Pb2(CO3)F2 (space group Pbcn) | r²SCAN | K/μ 2.67 | longitudinal speed of sound 3.38 km s⁻¹ | speed of sound (transverse waves) 1.69 km s⁻¹ | v_m 1.90 km s⁻¹ | Debye temperature θ_D 232 K | κ_min 0.64 W m⁻¹ K⁻¹
Rb4F3Br (space group Pmmm), on the lattice of Cs4F3Br | SOGGA11 (remark: doubtful) | hole effective mass (harmonic mean over directions) 8.439 m0
Ga₆IrSr (space group #123) | r²SCAN | EPC constant λ 0.53 | percentage of the electron-phonon coupling constant λ from the three lowest branches 31 % | SC transition temperature (Tc) 1.1 K | T_c^aniso 1.1 K | Tc (McMillan) 1.3 K | Allen-Dynes superconducting critical temperature 1.3 K
Zn₂SnCd₂Te₅ (space group #8) | HSE (remark: doubtful: the cells may differ in a second way, such as a distortion that only some of them made, so their differences needn't come from the stated change) | calculated band-gap energy 1.40 eV
rock-salt zinc monoxide (space group #225) | r²SCAN | conduction band edge slope dE_c/dT at 300 K with fixed lattice parameters -0.23 meV/K | fixed-lattice zero-point renormalisation of the conduction band edge -114 meV | electron–phonon renormalisation of the conduction band minimum at 300 K with fixed lattice parameters -147 meV
Rb₆OTe₂ (space group #164) | r2SCAN+rVV10 (remark: without LO-TO splitting) | highest optical phonon frequency at Γ 270 cm^-1
monoclinic gallium oxide (100)/tetragonal InGaP₂(100) [zincblende (110)] interface | r2SCAN+rVV10 | work per unit area to separate the interface into two free surfaces 0.51 J/m² | shortest distance across the interface 2.35 Å | interface dipole (ID) 0.32 eV
Al₃Pd₄Ca (space group #166) | r²SCAN | enthalpy of formation -0.84 eV per atom
RuNi₄Ca₂Ge₃ (space group #115) | r²SCAN | partial DOS of Ca 3d states at E_F per eV and Ca atom 0.29 | partial DOS of Ni 3d states at E_F per eV and Ni atom 0.61 | partial DOS of Ru 4d states at E_F per eV and Ru atom 0.89 | partial DOS of Ge 4s states at E_F per eV and Ge atom 0.034 | partial DOS of Ge 4p states at E_F per eV and Ge atom 0.45
AlInLa₂O₆ (space group #14) | r²SCAN | electron–LO-phonon coupling constant α_e 2.19 | binding energy of the electron polaron 148 meV | electron effective mass including polaronic renormalisation 1.0 m0 | α_h 3.56 | hole polaron binding energy 246 meV | effective mass of the hole polaron 3.8 m0
LuLiO₂ (space group #62) | r²SCAN | atomic volume 11.8 Å³ per atom
Nb₂La₂O₅S₂ (space group #139), neutral interstitial boron (Bᵢ), 33-atom cell, from the pure elements | TM (remark: doubtful: it includes the strain energy of another functional's geometry) | E_f 1.42 eV
In₂Zn₃Se₆ (space group #146), at 300 K | r2SCAN+rVV10 | grain-interior phonon thermal conductivity parallel to a at 100 nm grain size 2.2 W m⁻¹ K⁻¹ | lattice contribution to the thermal conductivity along b within one grain of size 100 nm 2.2 W m⁻¹ K⁻¹ | lattice thermal conductivity along the c axis within a single 100 nm grain 2.1 W m⁻¹ K⁻¹
Z-phase TaCrN (space group P4/nmm), +1.5% biaxial strain in the (001) plane, other dimensions held | MACE-MPA-0 (machine-learned potential) | lowest q = 0 optical phonon frequency ν_opt (minus sign if imaginary) 68.78 cm^-1
CrLi₂NaCl₆ (space group #15) | HSE | maximum absolute site-projected moment within Cr spheres 2.77 μ_B
(112̄0)-oriented BeLiP surface (space group #160) | r2SCAN+rVV10 | E_surf 0.84 J/m²
half-Heusler titanium nickel stannide | r²SCAN | elastic stiffness C11 247 GPa | elastic stiffness C12 82.5 GPa | elastic stiffness C44 73.0 GPa
Sn₂MgCaO₆ (space group #44) | r²SCAN | low-frequency dielectric constant 23.1
Pnma Ni3B(010) on P63mc BeO(10-10) | r2SCAN+rVV10 with HSE06 band edges (remark: this method failed a lab check: a barrier's change between two metals on one substrate) | n-type barrier height 4.81 eV | p-type barrier height 4.78 eV
NiSr₂O₄ (space group #227) | r²SCAN | magnetic moment per atom 0.57 μB per atom
Al₅Ni₂Zr (space group #139) | r²SCAN | highest phonon frequency ω_max 413 cm^-1 | mean phonon frequency 245 cm^-1 | Debye temperature from the first moment of the phonon density of states 470 K | maximum phonon gap 0 cm^-1 | zero-point energy 45.5 meV atom⁻¹ | gravimetric heat capacity at constant volume (298 K) 0.513 kJ/(kg K)
YbIrIn5 (space group P4/mmm), (001) surface, ending in 2 In over Ir and, on the other side, ending in YbIn over 2 In | r²SCAN | surface energy averaged over both terminations 0.94 J/m² | mean tensile surface stress τ (in-plane average) 1.3 N/m
Cu2NiWO5 (space group P-1) | r2SCAN+U | atomic volume 11.8 Å³ per atom
HfScAgS₄ (space group #74), mobile electrons | r2SCAN + spin-orbit coupling (remark: The undoped crystal's own electrons and holes change the coefficient by 10 μV/K or more up to 10¹⁸ per cm³ at 900 K, and the second set's often at heavier doping and lower temperature too. Those values hang on the gap, and on giving electrons and holes the same relaxation time. r2SCAN usually makes a gap too narrow. HSE06 gives these bands a gap of 1.55 eV) | Seebeck coefficient at 900 K and a carrier concentration of 1e+18 cm⁻³ -576 μV K⁻¹ | Seebeck coefficient at 900 K and a carrier concentration of 1e+19 cm⁻³ -432 μV K⁻¹ | Seebeck coefficient at 900 K and a carrier concentration of 1e+20 cm⁻³ -253 μV K⁻¹ | Seebeck coefficient at 900 K and a carrier concentration of 1e+21 cm⁻³ -117 μV K⁻¹
Hf₃C₂As (space group #194) | r2SCAN+rVV10 | mass density 12.06 g/cc | ΔE vs. competing phases -3 meV atom⁻¹ | atomization energy per atom 7.61 eV per atom | density of states at the Fermi level 0.29 per eV per atom
Pd5Pt4Zn4 (space group I4/m) | r²SCAN | shear modulus G 48.7 GPa | Young's modulus 134 GPa | Poisson's ratio 0.38 | mass density 13.9 g/cc | incompressibility K 189 GPa | universal elastic anisotropy (A_U) 2.0
SnP₂Se₆ (space group #146) | r2SCAN+rVV10 | energy above the ground-state hull 0.0 meV atom⁻¹ | atomization energy per atom 3.21 eV per atom | mass density 4.64 g/cc | formation enthalpy with spin-orbit coupling -0.233 eV per atom
β-Al0.5In0.5GaO3/β-Al0.25In0.25Ga1.5O3 on β-Ga2O3(010) | a dielectric-dependent hybrid + spin-orbit coupling | conduction band step from the first layer to the second layer 0.120 eV | calculated bandgap of the first layer 4.691 eV | calculated bandgap of the second layer 5.016 eV
Ni₆ScAs₄ (space group #187) | r²SCAN | ⟨V_Bader⟩(Sc) 11.0 Å3 | ⟨V_Bader⟩(Ni) 11.4 Å3 | ⟨V_Bader⟩(As) 16.7 Å3
tetragonal zircon bismuth vanadium tetraoxide (space group #141) | rVV10 | atomic volume 14.8 Å³ per atom [experimental value: volume = 14.63 Å³/atom (diffraction)]
PrKTe₂ (space group #166) | r2SCAN+rVV10 | per-atom electron population of the occupied K(3p) states 6.0 | centroid of the occupied K 3p PDOS (E_VBM = 0) -13.58 eV | per-atom electron population of the occupied Pr(5d) states 1.9 | per-atom electron population of the occupied Te(5s) states 1.7 | centroid of the occupied Te 5s PDOS (E_VBM = 0) -9.90 eV | per-atom electron population of the occupied Te(5p) states 4.8
Os₂BaF₁₂ (space group #2) | r2SCAN+rVV10 shifted to the HSE06 gap | direct optical absorption onset E_onset at 1 μm⁻¹ 3.72 eV | calculated absorption threshold measured from the band-gap energy 0.04 eV | direct optical absorption onset E_onset at 10 μm⁻¹ 6.20 eV | α_dir(589 nm) 0.00 per μm | maximum theoretical PV efficiency for a 0.5-micrometer-thick absorber (direct absorption only) 0.5 %